Within HSE06+D3(BJ), C6H4ClNO2 (space group P1) (at 2 GPa) is found to have a volume per atom of 9.9 Å3/atom. In experiments on C6H4ClNO2 (P1) at ambient pressure, the volume is 11.08 Å³/atom (90 K, diffraction).

GaMgRhZn (space group F-43m, cubic) was studied in r²SCAN+SOC, where its volume per atom equals 14.6 Å3/atom.

Within DFT-PBEsol, Ti4V3 (space group P21/m, monoclinic) is found to have a volume per atom of 15.0 Å3/atom.

At2CaH (space group P-1, triclinic) was studied in r²SCAN+rVV10, where its volume per atom equals 35.3 Å3/atom.

Within r²SCAN+rVV10, TlErSe2 (space group R-3m) is found to have a volume per atom of 28.0 Å3/atom.

I6MnPb2 (space group P-31m, trigonal) was studied in DFT (LDA), where its volume per atom equals 36.9 Å3/atom.

BaFe4O7Y (space group P21, monoclinic) was studied in r²SCAN+U, where its volume per atom equals 13.9 Å3/atom.

Within DFT-r2SCAN, Ba3Sc2TeO9 (space group P63mc) is found to have a volume per atom of 14.6 Å3/atom.

CoFe3Mn2 (space group C2/m, monoclinic) (+1.6% biaxial strain in the (001) plane) was studied in DFT-PBEsol (remark: doubtful), where its volume per atom equals 10.6 Å3/atom.

Within HSE06+D3(BJ), C12Cl8N4S2 (space group C2/m, monoclinic) is found to have a volume per atom of 17.0 Å3/atom.

CN4Ta3V2 (space group P3m1, trigonal) was studied in DFT-r2SCAN, where its volume per atom equals 10.1 Å3/atom.

Within DFT-r2SCAN, cation-ordered orthorhombic zinc titanium nitride is found to have a volume per atom of 12.0 Å3/atom.

AsFe2NPu (space group Cmcm, orthorhombic) was studied in DFT-r2SCAN, where its volume per atom equals 14.4 Å3/atom.

Within r²SCAN+rVV10, Cs4Al2S5 (space group P-1) is found to have a volume per atom of 32.1 Å3/atom.

Within r²SCAN+rVV10, C12H16N2OS (space group P-1, triclinic) is found to have a volume per atom of 9.1 Å3/atom.

Within DFT-r2SCAN, C18Ho10Mn13 (space group I-43m, cubic) is found to have a volume per atom of 12.6 Å3/atom.

FeP2Zr6 (space group P-62m, hexagonal) was studied in DFT-r2SCAN, where its volume per atom equals 18.7 Å3/atom.

EuIn4Ni (space group Cmcm, orthorhombic) was studied in DFT-r2SCAN, where its volume per atom equals 22.7 Å3/atom.

Within r²SCAN+rVV10, Ca3InSb3 (space group Pnma, orthorhombic) is found to have a volume per atom of 30.5 Å3/atom.

Within DFT-r2SCAN, Ag2AsCr2S6 (space group C2/m, monoclinic) is found to have a volume per atom of 20.5 Å3/atom.

Within r²SCAN+rVV10, Pb2GeSn (space group P-4m2) is found to have a volume per atom of 34.9 Å3/atom.

Within DFT-r2SCAN, Mo2RhNi (space group P4/mmm) is found to have a volume per atom of 13.8 Å3/atom.

NaLi2P (space group R3m) was studied in DFT-r2SCAN, where its volume per atom equals 19.3 Å3/atom.

Within DFT-r2SCAN, Hg3SSe2 (space group P3m1, trigonal) is found to have a volume per atom of 28.4 Å3/atom.